Computed values

Q: What does r2SCAN give for V4InAlC2 in P-6m2?
A: The density is 6.11 g/cm³, the energy relative to the most stable decomposition products is 13 meV/atom, the atomisation energy per atom is 5.49 eV per atom and the density of states at the Fermi level is 0.61 per eV per atom.

Q: What does HSE06 give for Cs3TlPoS in P-1?
A: The theoretical smallest direct band-gap energy Eg,dir is 2.47 eV.

Task: estimate the HSE06 result for K2TaNbO6 in Cm.
Answer: theoretical smallest direct band-gap energy Eg,dir 3.81 eV and theoretical band gap with SOC 3.51 eV
When KTa0.5Nb0.5O3 (alloy) is measured, the band gap is 3.6 eV.

Task: estimate the PBEsol result for antifluorite Li2Te in Fm-3m.
Answer: lowest ω_opt(Γ) (< 0 if imaginary) 261.7 cm⁻¹, average lattice thermal conductivity at 300 K 8.763 W m-1 K-1 and directionally averaged lattice thermal conductivity at 300 K without isotope scattering 9.493 W m-1 K-1

Task: estimate the r2SCAN+rVV10 result for Zr3Te2S4 in P3m1.
Answer: formation energy -1.54 eV per atom

Task: estimate the r2SCAN+U result for Co2SbO5 in P1.
Answer: net spin moment 0.00 μB/atom

Q: What does PBEsol+DMFT at 600 K, paramagnetic give for Cs2TcI6 in Fm-3m (double counting: following, kelvin: 600)?
A: The largest dynamically screened local magnetic moment along a single axis in the paramagnetic phase (DMFT) is 2.9 Bohr magnetons and the largest instantaneous local magnetic moment along one axis from DMFT is 3.13 Bohr magnetons.

Q: What does r2SCAN, by a search for non-collinear orders give for MgCdFe2S5 in P3m1?
A: The total magnetic moment allowing for noncollinear order is 0.00 μB per formula unit.

Task: estimate the GW (G0W0 from PBE) result for BN in P-6m2 (-3% isotropic strain within the (0001) plane).
Answer: theoretical Eg (direct) 6.440 eV
When BN (hexagonal (h-BN), P63/mmc) is measured, the smallest direct gap is 6.4 eV (film, 300 K, photocurrent spectroscopy).

Q: What does r2SCAN give for LuScFe3Co in P6_3mc?
A: The site magnetic moment (max.) is 2.64 Bohr magnetons, the saturation magnetization is 0.90 T, the abs((N_↑ − N_↓)/(N_↑ + N_↓)) at EF is 7 % and the FM stabilisation energy against the most favourable competing order is 122 meV per magnetic atom.

Q: What does r2SCAN with the coupling to phonons give for Li2PdGe in F-43m?
A: The electronic specific heat coefficient γ calculated with r2SCAN is 4.68 mJ/(mol K²).

Q: What does r2SCAN give for xenotime-type LuAsO4?
A: The formation energy is -2.56 eV per atom.

Task: estimate the r2SCAN+rVV10 result for cubic ZrOS (spin-restricted).
Answer: density 4.98 g/cm³ and atomisation energy per atom 6.81 eV per atom
As measured, ZrOS (cubic, P213) has a density of 4.87 g/cm³.

Task: estimate the PET-OMat-S (machine-learned potential) result for Al4PN3 in R3m.
Answer: Hill-averaged shear modulus GH 78.73 GPa, polycrystalline Young's modulus (Hill) 199.0 GPa, elastic stiffness coefficient c11 242.2 GPa, elastic stiffness coefficient c12 68.11 GPa, elastic stiffness coefficient c13 82.20 GPa and elastic stiffness coefficient c33 330.8 GPa

Task: estimate the PBE result for AlZrF6 in Fm-3m.
Answer: site magnetic moment (max.) 0.43 Bohr magnetons, saturation magnetization 0.09 T and FM stabilisation energy against the most favourable competing order 1 meV per magnetic atom

Q: What does LDA give for an ultrathin sheet of MoReS4 in Cm (1 monolayer)?
A: The cleavage energy Ecl is 0.36 J/m².